crystal	symmetry	experimental value	functional	result
CaTi5O11	Pnma, no. 62	-	r²SCAN	shear modulus 73.6 GPa; E 194 GPa; ν 0.32; mass density 3.75 g/cm3; bulk modulus under hydrostatic loading 177 GPa; universal elastic anisotropy index 0.06
Y6NiBr10	P-1, no. 2	-	r2SCAN+rVV10	shear modulus 15.2 GPa; E 37.6 GPa; ν 0.24; mass density 4.50 g/cm3; bulk modulus under hydrostatic loading 22.6 GPa; universal elastic anisotropy index 1.0
Cs2UO2Cl4	C2/m	-	r2SCAN+rVV10	shear modulus 7.5 GPa; E 20.0 GPa; ν 0.32; mass density 4.41 g/cm3; bulk modulus under hydrostatic loading 18.7 GPa; universal elastic anisotropy index 1.1
Zr7As4	C2/m, no. 12	-	r²SCAN	shear modulus 61.0 GPa; E 159 GPa; ν 0.30; mass density 7.08 g/cm3; bulk modulus under hydrostatic loading 133 GPa; universal elastic anisotropy index 0.87
Fe3Si	Pm-3m, no. 221	Fe3Si (Fm-3m): shear modulus = 88 GPa (experimental value quoted from Rausch and Kayser), Young's modulus = 203.07 GPa, density = 7.24 g/cm³ (X-ray)	r²SCAN	shear modulus 78.9 GPa; E 205 GPa; ν 0.30; mass density 6.98 g/cm3; bulk modulus under hydrostatic loading 168 GPa; universal elastic anisotropy index 2.2
Cu2CrTi3S8	R-3m, no. 166	-	r²SCAN	shear modulus 42.3 GPa; E 111 GPa; ν 0.31; mass density 3.90 g/cm3; bulk modulus under hydrostatic loading 97.3 GPa; universal elastic anisotropy index 0.13
CaAuInGa	Cmc21, no. 36	-	r²SCAN	shear modulus 38.4 GPa; E 97.0 GPa; ν 0.26; mass density 8.10 g/cm3; bulk modulus under hydrostatic loading 67.0 GPa; universal elastic anisotropy index 0.43
Li2Cu3Ga	R-3m	-	PBEsol	shear modulus 41 GPa; E 106 GPa
Sc4NiIrCu2	R-3m, no. 166	-	r²SCAN	shear modulus 49.1 GPa; E 129 GPa; ν 0.32; mass density 7.01 g/cm3; bulk modulus under hydrostatic loading 118 GPa; universal elastic anisotropy index 0.08
Sc9Mg3O2	P-3m1, no. 164	-	r²SCAN	shear modulus 49.8 GPa; E 122 GPa; ν 0.22; mass density 3.04 g/cm3; bulk modulus under hydrostatic loading 72.5 GPa; universal elastic anisotropy index 0.62
Ca5Co2N6	C2/c, no. 15	-	r²SCAN	shear modulus 49.4 GPa; E 127 GPa; ν 0.28; mass density 3.58 g/cm3; bulk modulus under hydrostatic loading 96.2 GPa; universal elastic anisotropy index 0.43
Sc4PS2	Cmcm, no. 63	-	r²SCAN	shear modulus 50.2 GPa; E 129 GPa; ν 0.29; mass density 3.49 g/cm3; bulk modulus under hydrostatic loading 101 GPa; universal elastic anisotropy index 0.59
Mg2Pt2Sn	Immm	-	r²SCAN	shear modulus 35.6 GPa; E 96.1 GPa; ν 0.35; mass density 9.89 g/cm3; bulk modulus under hydrostatic loading 96.8 GPa; universal elastic anisotropy index 3.7
NbV3O8	C2, no. 5	-	r2SCAN+U	shear modulus 99 GPa; E 255 GPa
LiTl2ScCl6	Fm-3m, no. 225	LiTl2ScCl6 (phase not stated): density = 4.43 g/cm³ (single crystal, undoped)	r2SCAN+rVV10	shear modulus 17.1 GPa; E 43.7 GPa; ν 0.28; mass density 4.58 g/cm3; bulk modulus under hydrostatic loading 32.5 GPa; universal elastic anisotropy index 0.00
BaZnSn	P4/nmm, no. 129	-	r²SCAN	shear modulus 21.6 GPa; E 53.5 GPa; ν 0.24; mass density 5.82 g/cm3; bulk modulus under hydrostatic loading 34.0 GPa; universal elastic anisotropy index 0.50